Calculated properties

Task: estimate the r2SCAN+rVV10 result for GdWO4Br [C2/m] (remark: the magnetic order is undecided).
Answer: maximum local moment m$_{max}$ 6.87 Bohr magnetons, volume magnetization μ$_{0M}$ 0.00 T and energy by which FM order is favored over the best competing order 0.0 meV per magnetic atom

Q: What does r2SCAN+U+rVV10 give for CrF$_{2}$ [#61]?
A: The maximum local moment m$_{max}$ is 3.12 Bohr magnetons, the volume magnetization μ$_{0M}$ is 1.29 T and the energy by which FM order is favored over the best competing order is 3 meV per magnetic atom.
When CrF2 (distorted rutile, P21/c) is measured, the ordered moment is 3.96 μB (for Cr).

Task: estimate the r2SCAN result for Fe$_{4}$N$_{5}$Zr [#82].
Answer: maximum local moment m$_{max}$ 3.17 Bohr magnetons, volume magnetization μ$_{0M}$ 0.00 T, modulus of the electron spin polarization P(E$_{F}$) 0.0 % and energy by which FM order is favored over the best competing order -498 meV per magnetic atom

Q: What does r2SCAN give for LiO$_{4}$Ru$_{2}$ [#227]?
A: The maximum local moment m$_{max}$ is 0.99 Bohr magnetons, the volume magnetization μ$_{0M}$ is 0.47 T and the energy by which FM order is favored over the best competing order is 6 meV per magnetic atom.

Task: estimate the r2SCAN+U result for Al$_{2}$MnNiO$_{6}$ [#146].
Answer: maximum local moment m$_{max}$ 2.62 Bohr magnetons and energy by which FM order is favored over the best competing order -48 meV per magnetic atom

Task: estimate the r2SCAN result for B$_{3}$BeGdRu [#65].
Answer: maximum local moment m$_{max}$ 6.96 Bohr magnetons, volume magnetization μ$_{0M}$ 1.22 T, modulus of the electron spin polarization P(E$_{F}$) 4 % and energy by which FM order is favored over the best competing order 0.0 meV per magnetic atom

Task: estimate the r2SCAN+rVV10 result for B$_{2}$Co$_{2}$Zn [#65].
Answer: maximum local moment m$_{max}$ 0.83 Bohr magnetons, volume magnetization μ$_{0M}$ 0.00 T, modulus of the electron spin polarization P(E$_{F}$) 0.0 % and energy by which FM order is favored over the best competing order -21.6 meV per magnetic atom

Q: What does r2SCAN+U give for Cr$_{2}$O$_{4}$Pb [#13]?
A: The maximum local moment m$_{max}$ is 2.43 Bohr magnetons, the volume magnetization μ$_{0M}$ is 0.00 T and the energy by which FM order is favored over the best competing order is -18.4 meV per magnetic atom.

Q: What does r2SCAN give for CoNpP [#187]?
A: The maximum local moment m$_{max}$ is 3.54 Bohr magnetons, the volume magnetization μ$_{0M}$ is 0.68 T, the modulus of the electron spin polarization P(E$_{F}$) is 92 % and the energy by which FM order is favored over the best competing order is 26 meV per magnetic atom.

Q: What does r2SCAN+U give for NiO$_{6}$Rb$_{3}$ [#15]?
A: The maximum local moment m$_{max}$ is 0.81 Bohr magnetons, the volume magnetization μ$_{0M}$ is 0.00 T and the energy by which FM order is favored over the best competing order is -7 meV per magnetic atom.

Q: What does r2SCAN give for B$_{4}$CoLaOs$_{3}$ [#3]?
A: The maximum local moment m$_{max}$ is 0.72 Bohr magnetons, the volume magnetization μ$_{0M}$ is 0.00 T, the modulus of the electron spin polarization P(E$_{F}$) is 0.0 % and the energy by which FM order is favored over the best competing order is -5 meV per magnetic atom.

Task: estimate the r2SCAN+U result for K2CaCoF6 [P4/mmm].
Answer: maximum local moment m$_{max}$ 2.63 Bohr magnetons, volume magnetization μ$_{0M}$ 0.00 T and energy by which FM order is favored over the best competing order -13 meV per magnetic atom

Q: What does r2SCAN+rVV10 give for F$_{5}$KO$_{2}$V$_{2}$ [#139]?
A: The maximum local moment m$_{max}$ is 0.71 Bohr magnetons, the volume magnetization μ$_{0M}$ is 0.00 T and the energy by which FM order is favored over the best competing order is -20 meV per magnetic atom.

Q: What does HSE06+D3 give for CuBr2 [C2/m]?
A: The maximum local moment m$_{max}$ is 0.56 Bohr magnetons, the volume magnetization μ$_{0M}$ is 0.00 T and the energy by which FM order is favored over the best competing order is -14 meV per magnetic atom.
Experimentally, it has an ordered moment of 0.39 μB (for Cu, at 1.8 K, by neutron diffraction, on a powder).

Task: estimate the r2SCAN result for Ce2Cr4Al3C3 [C2/m].
Answer: maximum local moment m$_{max}$ 1.77 Bohr magnetons, volume magnetization μ$_{0M}$ 0.00 T, modulus of the electron spin polarization P(E$_{F}$) 0.0 % and energy by which FM order is favored over the best competing order -128 meV per magnetic atom

Task: estimate the r2SCAN result for AgO$_{3}$Os [#62].
Answer: maximum local moment m$_{max}$ 1.02 Bohr magnetons, volume magnetization μ$_{0M}$ 0.00 T and energy by which FM order is favored over the best competing order -177 meV per magnetic atom